Computed values

CaSc2Pd9 intermetallic (space group R-3m) by r²SCAN → shortest Pd–Pd distance 2.59 angstrom, nearest-neighbour Sc–Pd distance 2.98 angstrom, nearest-neighbour Ca–Pd distance 3.04 angstrom
Li2Np3PuS6 (space group C2/m) by r²SCAN → computed band gap including spin-orbit coupling 0.00 eV
Er4PSb3 (space group Cmmm) by PET-OMat-S (machine-learned potential) → frequency of the lowest Γ-point optical mode (negative values denote imaginary frequencies) 55.93 cm⁻¹
TiPdGe/CdTe(110) Schottky junction by r²SCAN → interface energy per unit area 0.68 J/m2
chalcopyrite silver gallium ditelluride by r²SCAN+rVV10 → frequency of the highest phonon mode 217 cm⁻¹, highest longitudinal-optic mode frequency at the Brillouin zone centre 217 cm⁻¹, ⟨ωph⟩ 117 cm⁻¹, Debye temperature from the mean phonon frequency 224 K, max. phononic bandgap width 46 cm⁻¹, E_ZPE 21.7 meV/atom [experiment: Debye temperature 212 K (chalcopyrite)]
Ba3Zn8Ga3 intermetallic (space group C2/m) by r²SCAN → Ba 5p orbital occupancy per atom 6.0, band center ε_5p − EF of occupied Ba states -13.86 eV, Zn 3d orbital occupancy per atom 10, band center ε_3d − EF of occupied Zn states -7.54 eV, Ga 4s orbital occupancy per atom 1.6, band center ε_4s − EF of occupied Ga states -5.83 eV
TiSi/AlGaAs2(110) Schottky junction by r²SCAN with HSE06 band edges (remark: this method failed a lab check: a barrier's change between two contacts on one III–V crystal; this method failed a lab check: a barrier's change between two nitrides or other such compounds on Si or Ge) → ΦBn 0.862 eV, ΦBp 0.877 eV
Sc3MgB4F (space group P3m1) by r²SCAN → volume 12.5 Å³ per atom
C40 tantalum disilicide (space group P6_422) by r²SCAN → root-mean-square displacement of Ta along one axis at 298 K 0.048 angstrom, root-mean-square displacement of Si along one axis at 298 K 0.063 angstrom
cobalt platinum silicide (CoPtSi4) (space group P4/mmm) by r²SCAN → Co 3d contribution to N(EF) in states per eV per Co atom 0.25, Pt 5d contribution to N(EF) in states per eV per Pt atom 0.087, Si 3p contribution to N(EF) in states per eV per Si atom 0.15
chalcopyrite cadmium tin diarsenide (space group I-42d), uniaxial strain ε = +1% along [110] by PET-OMAD-S+D3(BJ) (machine-learned potential) → frequency of the lowest Γ-point optical mode (negative values denote imaginary frequencies) 41.36 cm⁻¹
BaBeSiO4 (space group Cm) by HSE06+BSE → binding energy of the lowest Q = 0 exciton 0.707 eV, n at 589 nm including e–h interaction 1.783
Ni3AgSn2Bi intermetallic (space group Cm), (010) surface, 8.3 Å thick layer by HISS (remark: doubtful: it includes the strain energy of another functional's geometry) → E_surf 0.97 J/m2
dicobalt trioxide (space group R-3c) by r²SCAN+U shifted to the HSE06 gap → static index of refraction (electronic only) 2.65, optical permittivity ε_opt 7.01, RI at 589 nm 2.81, Δn (long-wavelength limit) 0.070, birefringence value (Δn) at λ = 589 nm 0.091, constringence 13
wurtzite-stannite Cu2HgGeS4 (space group Pmn21), at 12 GPa by SevenNet-l3i5 (machine-learned potential) → volume 18.0 Å³ per atom [experiment: Cu2HgGeS4 (I-42m) at ambient pressure: volume 19.84 Å³/atom (diffraction)]
HfCrIn5 intermetallic (space group P4/mmm) by r²SCAN → ħω_p 4.23 eV, rms Fermi velocity ⟨v_F²⟩^(1/2) 6.56 ×10⁵ m/s, ρλ 20.7 ×10⁻¹⁶ Ω m², minimum plasma energy ħω_p 2.34 eV, Drude plasma energy (maximum over directions) 4.91 eV, ρλ product along the best axis 16.3 ×10⁻¹⁶ Ω m²